Compound, Space group, Case, measured, Functional, Result
orthorhombic potassium sodium rhenium hydride KNaReH9, Pnma, -, -, r2SCAN, shear modulus 13.6 GPa; Young's modulus 34.2 GPa; Poisson ratio 0.26; density 3.45 g/cm³; hydrostatic bulk modulus 23.4 GPa; universal anisotropy index 0.08
tetragonal BaCaMgSn2 intermetallic, I-4m2, -, -, r2SCAN, field gradient Vzz (Ba) 4.83 ×10²¹ V/m²; field gradient's asymmetry (Ba) 0.00; quadrupole coupling size (Ba) 27.6 MHz; highest NQR line (Ba) 13.8 MHz; field gradient Vzz (Ca) -1.12 ×10²¹ V/m²; field gradient's asymmetry (Ca) 0.00
Sr2Ti3O8, C2/m, -, -, r2SCAN, bulk modulus 161 GPa
cubic iron zirconium germanide Fe2ZrGe, Fm-3m, -, -, r2SCAN, largest spin moment within a sphere 2.02 μB
MnTiV4O12, C2, -, -, r2SCAN with spin–orbit coupling, "orbital moments (spins along [1 0 0.77], Mn) -0.003 μB; orbital moments (spins along [−0.06 0 1], Mn) -0.003 μB"
In7Sn3Bi2, P2/m, -, -, r2SCAN, states at Fermi level with spin-orbit coupling 0.44 per eV per atom
trigonal strontium plutonium niobium oxide SrPuNbO6, P-31c, -, -, r2SCAN, distance to the next valence band of its spin 0.01 eV
monoclinic CuSnTeO6, C2/c, -, -, r2SCAN, bulk over shear modulus 2.08; longitudinal sound speed 4.98 km/s; transverse sound speed 2.69 km/s; mean sound speed 3.01 km/s; Debye temperature 393 K; minimum lattice thermal conductivity 1.1 W/(m K)
rhombohedral yttrium bismuth sulfide Y2BiS, R-3m, -, -, r2SCAN+rVV10, width of hyperbolic range 0.00 eV; mean interband ε2 from 800 to 2500 nm 11
triclinic Y4Ta19Bi4Sb6O4, P1, -, -, r2SCAN+rVV10, volume 19 Å³ per atom
cubic TiFe intermetallic, Pm-3m, -, "formation enthalpy = -45 kJ/mol, or -0.233 eV per atom (at 298 K, by solution calorimetry)", r2SCAN, formation energy -0.2 eV per atom
triclinic lanthanum zinc chromium oxide La2ZnCrO6, P-1, -, -, r2SCAN+U, energy above hull 21 meV/atom; density 6.84 g/cm³
InAl2Sb3, Cc, -, -, HSE06 with spin–orbit coupling, "undoped conductivity over relaxation time (best conducting, 900 K) 0.0023 ×10¹⁸ per Ω m s; undoped conductivity over relaxation time (second, 900 K) 0.0021 ×10¹⁸ per Ω m s; undoped conductivity over relaxation time (third, 900 K) 0.0020 ×10¹⁸ per Ω m s"
trigonal Co3CuAl2 intermetallic, P3m1, "(11-20) face, 6.5 Å film", -, PBEsol, surface energy 1.9 J/m²
orthorhombic lanthanum iridium silicide La3IrSi2, Pnma, -, -, r2SCAN, volume 26 Å³ per atom
monoclinic Pb4SnSe4Te, Cm, -, -, HSE06, formation energy -0.5 eV per atom